DFT results

Task: estimate the r²SCAN + spin-orbit coupling result for hole transport in ZrP₂O₆F₂ [#164].
Answer: Seebeck coefficient at 600 K (doping 1e+18 per cm³) 717 μV/K, Seebeck coefficient at 600 K (doping 1e+19 per cm³) 519 μV/K, Seebeck coefficient at 600 K (doping 1e+20 per cm³) 321 μV/K and Seebeck coefficient at 600 K (doping 1e+21 per cm³) 128 μV/K

Q: What does r2SCAN give for Ga₂₆NbTi₉KO₅ [#107]?
A: The net magnetic moment is 0.0 μB/atom.

Q: What does r2SCAN give for Ba2Si5N8 [Pmn21]?
A: The electronic permittivity is 4.61, the ionic permittivity is 6.88, the refractive index is 2.15, the birefringence is 0.018, the reflectance below the gap is 0.133 and the electronic polarisability is 24.6 Å³ per formula unit.

Q: What does r²SCAN+rVV10 give for rhombohedral graphite (C) [R-3m]?
A: The mean Bader basin volume (C) is 8.7 Å³.

Task: estimate the r2SCAN result for Al23VTe13S23 [P1].
Answer: shear modulus 21 GPa and Young's modulus 52 GPa

Task: estimate the r²SCAN+rVV10 result for SnHfSe₄ [#10].
Answer: formation energy -0.9 eV/atom

Q: What does r²SCAN+rVV10 give for P6₃/mmc Ti₃Al (0001)/F-43m SiGe (110)?
A: The shortest distance across is 2.50 Å and the interface dipole is -0.383 eV.

Task: estimate the r²SCAN+U result for Mn₂NiLi₅O₈ [#12].
Answer: net magnetic moment 0.4 μB/atom

Task: estimate the r2SCAN result for RhCo₂Nb [#123].
Answer: mean field temperature 574 K, Curie Weiss temperature 574 K and magnon bandwidth 586 meV

Task: estimate the r²SCAN+rVV10 result for C8H8OS [P21/c].
Answer: theoretical least direct gap 2.18 eV

Q: What does r²SCAN with HSE06 band edges give for a Sᵢ center in Ag₅KS₃ [#190] (in the growth that favours it most) (remark: further charges may be stable)?
A: The formation energy with Fermi level in mid gap is 0.83 eV.

Task: estimate the r²SCAN+U and HSE06 result for Mn₂OF₃ [#74].
Answer: electronic permittivity 4.11, ionic permittivity 6.91, refractive index 2.03, birefringence 0.524, reflectance below the gap 0.115 and electronic polarisability 8.70 Å³ per formula unit

Q: What does PBEsol give for Ga₈Au₅AgSr₂ [#107]?
A: The density of states within about 0.4 eV of the Fermi level is 0.363 states/eV per atom and the energy of mixing from SrAg3Ga4 and SrAu3Ga4 in the P4/mmm structure is -1.796 meV/atom.

Task: estimate the SOGGA result for Cd substituting for Ni in Ni2In3 [P-3m1] (1 in 12).
Answer: density of states within about 0.4 eV of the Fermi level 0.315 states/eV per atom

Q: What does HSE06 give for Sr2MnGe2O7 [P-421m]?
A: The theoretical band gap is 3.5 eV.
In the lab, Sr2MnGe2O7 (P-421m) shows a band gap of 3.5 eV (powder, diffuse reflectance).

Task: estimate the r2SCAN result for SnZn₂K₄Ge [#38].
Answer: nearest neighbours (Zn–Ge) 2.39 Å, nearest neighbours (Zn–Sn) 2.59 Å, nearest neighbours (K–K) 3.50 Å and nearest neighbours (K–Ge) 3.60 Å

Q: What does r²SCAN+rVV10 give for the SnIn₂MgAs₄ (101) surface [#121] (outermost layer half a layer of Mg, subsurface As)?
A: The filled surface states above valence top is 0.47 eV and the tensile surface stress averaged over directions is 0.3 N/m.

Q: What does r²SCAN+rVV10 give for HgK₄Sb₂ [#166] (at 300 K)?
A: The median free path (heat carriers) is 19 nm, the median speed (heat carriers) is 1.5 km/s and the median lifetime (heat carriers) is 12 ps.

Task: estimate the r²SCAN shifted to the HSE06 gap result for TlRbCsF₃ [#11].
Answer: refractive index at long wavelengths 1.67, electronic permittivity 2.78, refractive index at 589 nm 1.70, birefringence at long wavelengths 0.046, birefringence at 589 nm 0.059 and Abbe number 25

Task: estimate the r²SCAN+rVV10 result for P21/c La2Si2O7(011) on R3m MoS2(0001).
Answer: work of separation 0.35 J/m², shortest distance across 3.16 Å and interface dipole -0.61 eV

Q: What does HSE06 give for zinc-blende ZnSe (-0.5% uniaxial strain along [110])?
A: The theoretical band gap is 2.4 eV.
When unstrained ZnSe (F-43m) is measured, the band gap is 2.6 eV (0 K).

Q: What does r2SCAN give for ZrAg3In [Cmcm]?
A: The states at the Fermi level per eV per atom of its element (Zr 4d) is 0.94, the states at the Fermi level per eV per atom of its element (Ag 4d) is 0.047, the states at the Fermi level per eV per atom of its element (In 5s) is 0.015 and the states at the Fermi level per eV per atom of its element (In 5p) is 0.18.

Task: estimate the HSE06 + spin-orbit coupling result for conduction electrons in La₂Te₄O₁₁ [#15].
Answer: highest power factor over relaxation time (300 K) 8.2 ×10¹⁰ W/(m K² s), highest power factor over relaxation time (600 K) 11 ×10¹⁰ W/(m K² s) and highest power factor over relaxation time (900 K) 13 ×10¹⁰ W/(m K² s)

Q: What does HSE06 + spin-orbit coupling give for PtGeSe₃ [#12]?
A: The undoped conductivity over relaxation time (900 K) is 0.0011 ×10¹⁸ per Ω m s.